DFT results

PET-OMAD-S (machine-learned potential) predicts that MgZn3Se3Te in P3m1 (+1% biaxial strain in the (11-20) plane) has a ΔE vs. the undeformed cell of 1.424 meV per atom and an average in-plane stress (tensile positive) of 0.923 GPa.
HSE predicts that tetragonal Fe₃Co₃Ni in I4mm, no. 107 ((110) in-plane biaxial strain of -2.4%) has a near-Fermi-level density of states (DOS, window half-width ≈ 0.2 eV) of 0.442 states/eV per atom, a spin polarisation near the Fermi level of -60.32 % and a largest single-site spin moment (m_max) of 3.195 μB.
r²SCAN predicts that Pd5AuAs in P4/mmm has a reflectivity at 450 nm of 52 %, a reflectivity at 550 nm of 55 %, a reflectivity at 633 nm of 58 % and a reflectivity at 650 nm of 58 %.
r²SCAN gives trigonal La₂CF₂ in P-3m1, no. 164 an effective hole mass parallel to the ab plane of 4.7 m_0 and a c-axis hole effective mass of 11 m_0.
HSE06 with spin–orbit coupling gives orthorhombic Sb₂Se₃ (antimony selenide) in Fdd2, no. 43 a Seebeck coefficient at zero doping and T = 300 K of -61 μV/K, a Seebeck coefficient at zero doping and T = 600 K of -35 μV/K and a Seebeck coefficient at zero doping and T = 900 K of -41 μV/K.
r²SCAN predicts that tetragonal HfTiN₂S in I4mm, no. 107 ((001) in-plane biaxial strain of +1%) has a min. optical phonon freq. at Γ (imag. as negative) of 67.72 cm⁻¹.
r²SCAN predicts that cubic barium stannate in Pm-3m, no. 221 has a gravimetric heat capacity (T = 300 K) of 0.346 kJ/(kg K).
HSE gives Ca on Y's site next to Ca on Y's site in cubic Y2O3 in Ia-3 a pairing energy (energy cost of separating the pair) for Ca(Y)[0] + Ca(Y)[0] -> (Ca(Y)–Ca(Y))[0] of 0.68 eV and a pairing energy (energy cost of separating the pair) for Ca(Y)[1−] + Ca(Y)[1−] -> (Ca(Y)–Ca(Y))[2−] of -0.37 eV.
r²SCAN+U+rVV10 shifted to the HSE06 gap gives monoclinic ScCrCl₆ in C2, no. 5 a RI (long-wavelength limit) of 1.90, an electronic contribution to the dielectric constant of 3.63, a real refractive index (589 nm) of 1.96, an optical anisotropy Δn in the long-wavelength limit of 0.055, a refractive-index anisotropy at 589 nm of 0.064 and an Abbe's number of 24.
In experiments on GaTe (C2/m), the hole mass is 0.6 m_e (single crystal, density-of-states mass from a fit to Hall data). r²SCAN+rVV10 gives h-gallium telluride a density of states effective mass for electrons of 0.59 m_0, an effective density of states at the conduction band edge at room temperature of 1.1e+19 cm⁻³, an energy separation to the next conduction band of 0.61 eV, a hole mass of 0.29 m_0, a DOS effective mass m*_DOS (holes) of 0.46 m_0 and an effective density of states for holes at room temperature of 7.7e+18 cm⁻³.
r²SCAN+U predicts that rhombohedral MnTi(SO₄)₃ in R3c, no. 161 has an avg. spin mag. moment per Mn (own + induced) of 5 μB.
r²SCAN+rVV10 gives the W(110)–Zr-terminated ZrB₂(0001) interface a W_sep of 4.95 J/m2, a work of adhesion (limited to the metal's work of cohesion) of 4.95 J/m2, a wetting angle of 75 deg and an interfacial distance of 2.57 angstrom.
r²SCAN predicts that half-Heusler lithium zinc arsenide has a largest thickness-shear coupling k² of 6.0 %, a maximum e_31,f of 0.68 C/m² and a (e_31,f²/ε)_max of 3.3 GPa.
r²SCAN gives orthorhombic ScGe₂ (scandium digermanide) in Cmcm, no. 63 an EFG V_zz (Sc) of -0.64 ×10²¹ V/m², a Sc quadrupolar asymmetry parameter η_Q of 0.73, a magnitude of C_Q(Sc) of 3.40 MHz and a maximum scandium nuclear quadrupole resonance (NQR) frequency of 0.688 MHz.
r²SCAN gives tetragonal SnGeO₄ in I4₁/amd, no. 141 a compression modulus of 205 GPa.
LDA predicts that monoclinic Ag₂CdGeS₃Se in Cm, no. 8 has a min. optical phonon freq. at Γ (imag. as negative) of 30.49 cm⁻¹.